Calculated properties

| formula | symmetry | system | functional | remark | result | observed |
|---|---|---|---|---|---|---|
| ordered ZnGeAs1.5P0.5 | C2 | substitutional C impurity at the P site (C_{P}), in the growth environment that most promotes this defect | r²SCAN with HSE06 band edges | - | formation energy in the 0 charge state with the Fermi level at the valence band maximum 2.41 eV; formation energy in the -1 charge state with the Fermi level at the valence band maximum 2.42 eV | - |
| TiSe2 | P63mc | - | r²SCAN+D3(BJ) | - | volume 22 Å³ per atom | TiSe2 (P-3m1): volume 21.60 Å³/atom (diffraction) |
| Ca3AlO | Pm-3m | uniaxial strain ε = -0.5% along [110] | SOGGA | - | lowest optical-branch frequency at the BZ center (negative for an imaginary mode) 149.0 1/cm | - |
| Y5Sc4 | I4/mmm | - | r²SCAN | - | total magnetic moment per atom 0.2 Bohr magnetons per atom | - |
| MnPd2Cu | P4/mmm | - | r²SCAN | - | CIELAB lightness 82; color coordinate a* 0.00; CIELAB yellow-blue coordinate b* -1; chroma C* 1 | - |
| Ti3P-type Nb3Si | P42/n | - | GGA-PBEsol | - | phonon energy at 50% accumulation of the 77 K electrical resistivity 16 meV | - |
| Ru(0001) deposited on In2O3(110) (bixbyite structure) | - | - | r²SCAN+rVV10 | this method failed a lab check: a work of adhesion's change between two substrates | ideal work of separation 2.09 J m⁻²; work of adhesion (capped at twice the metal surface energy) 2.09 J m⁻²; wetting angle θ 111 degrees | - |
| TiV5Mn4 | P4/mmm | - | r²SCAN + spin-orbit coupling | - | magnetic anisotropy energy density -0.21 MJ/m³; magneto-crystalline anisotropy energy E_MCA -0.020 meV per magnetic atom; spin magnetization 0.09 T | - |
| Sc2Mo4Ni3C3 | C2/c | - | r²SCAN | - | Vzz(Sc) 2.70 ×10²¹ V/m²; EFG asymmetry parameter η at the Sc site 0.46; absolute value of the nuclear quadrupole coupling constant of scandium 14.4 MHz; highest-frequency Sc NQR line 3.01 MHz | - |
| ScRhIn2 | I4/mmm | - | r²SCAN | - | Vzz(Sc) 0.27 ×10²¹ V/m²; EFG asymmetry parameter η at the Sc site 0.00; absolute value of the nuclear quadrupole coupling constant of scandium 1.43 MHz; highest-frequency Sc NQR line 0.306 MHz; Vzz(Rh) -0.85 ×10²¹ V/m²; EFG asymmetry parameter η at the Rh site 0.00 | - |
| TlV2O6 | C2/m | - | r²SCAN | - | plasma energy ħω_p 1.04 eV; root-mean-square Fermi velocity 1.30 ×10⁵ m/s; ρλ 60.2 ×10⁻¹⁶ Ω m²; smallest intraband plasma frequency 0.44 eV; maximum plasma frequency 1.58 eV; resistivity–mean free path product along the best axis 26.5 ×10⁻¹⁶ Ω m² | - |
| ZrCr2 | I41/amd | - | r²SCAN | - | modulus of rigidity (G) 49.4 GPa; Young's modulus E 123 GPa; Poisson's coefficient ν 0.25; theoretical density 6.47 g/cm3; inverse volume compressibility 82.3 GPa; universal anisotropy 0.28 | ZrCr2 (phase not stated): density 6.8 g/cm³; ZrCr2 (C15, Fd-3m): bulk modulus 162 GPa |
| K3Cr4O12(PO4) | Cc | - | r²SCAN + spin-orbit coupling | - | valence-band spin splitting Δv 0.00 meV; spin splitting of the conduction band 0.00 meV | - |
| BaMgPO4F | C2/c | - | TM | - | electron effective mass m* 0.45 mₑ | - |
| Ca3MgAg2 | P4/mmm | - | r²SCAN | - | unscreened free-carrier plasma energy ħω_p 5.58 eV; smallest principal value of unscreened ħω_p 5.41 eV; lowest plasmon energy ħω_pl 9.99 eV; localized surface plasmon resonance quality factor −ε1/ε2 at 633 nm 1.1; absorptance averaged over the solar spectrum in the opaque limit 28 %; visible light transmittance of a 10 nm film 48 % | - |
| monoclinic ZrO2 | P21/c | complex formed by a substitutional Nb impurity at the Zr site and a substitutional Ca impurity at the Zr site (Nb_{Zr}–Ca_{Zr}) | r²SCAN | the host may rearrange around Ca_Zr–Nb_Zr(+1) | (+/-) CTL above the VBM 0.31 eV | - |
| In2Te2Se | Cc | interstitial H (H_{i}) | r²SCAN+rVV10 with HSE06 band edges | - | (+/-) CTL above the VBM 1.32 eV; (+/-) CTL below the CBM 0.36 eV | - |
| LaCuOSe(102)/ZnSe(100) interface | - | - | r²SCAN+rVV10 | - | ideal work of separation 0.807 J m⁻²; minimum distance across the interface d_min 1.94 angstrom; interface dipole Δ -0.787 eV | - |
| Pa(PO4)F2 | Pmmn | - | r²SCAN+rVV10 | - | formation energy relative to the convex hull 0.0 meV atom⁻¹; atomisation energy per atom 6.21 eV per atom; theoretical density 4.38 g/cm3; formation energy E_f calculated with spin–orbit coupling (SOC) -3.281 eV per atom | - |
| Sc2AuGa | Fm-3m | 197Au Mössbauer spectrum | r²SCAN | - | gold quadrupole splitting Δ 0.00 mm/s | - |
| C18H18Br2N2 | P21/c | - | r²SCAN+rVV10 shifted to the HSE06 gap | - | n∞ 1.80; electronic dielectric constant 3.23; RI at 589 nm 1.86; birefringence in the long-wavelength limit 0.420; birefringence at 589 nm 0.498; constringence 18 | - |
| YTcSi2 | Cmcm | - | r²SCAN | - | theoretical density 5.62 g/cm3; signed distance to the hull of all other phases (positive above) 105 meV atom⁻¹; atomisation energy per atom 5.60 eV per atom; DOS at the Fermi level 0.55 per eV per atom | - |
| HgGa4As4S | R3m | - | HSE | - | enthalpy of formation -0.4 eV per atom | - |
| chalcopyrite MnGeAs2 | - | - | PBE0 | - | computed band gap 2.4 eV | - |